Eliashberg theory (on r²SCAN's linear response, with PBEsol's spin-orbit correction) predicts that LuNi2B2C (I4/mmm) (spin-orbit: if heavy) has a superconducting transition temperature from isotropic Eliashberg theory of 19.9 K, a superconducting transition temperature from anisotropic Eliashberg theory in r2SCAN, including any correction for spin-orbit coupling of 22.5 K, a λ$_{ep}$ of 1.18, a logarithmic average phonon frequency ω$_{log}$ in r2SCAN, including any spin-orbit correction of 22.7 meV, a linear specific heat coefficient γ$_{el}$ (r2SCAN, incl. any SOC correction) of 17.99 mJ/(mol K²) and a clean-limit λ$_L$ (r2SCAN, SOC-corrected where applicable) of 62 nm. Measurements on it find a superconducting temperature of 16.6 K, an electron–phonon coupling constant of 1.14 (single crystal, by McMillan's formula, from Tc and the Debye temperature) and a Sommerfeld coefficient of 19.5 mJ/(mol K²) (single crystal).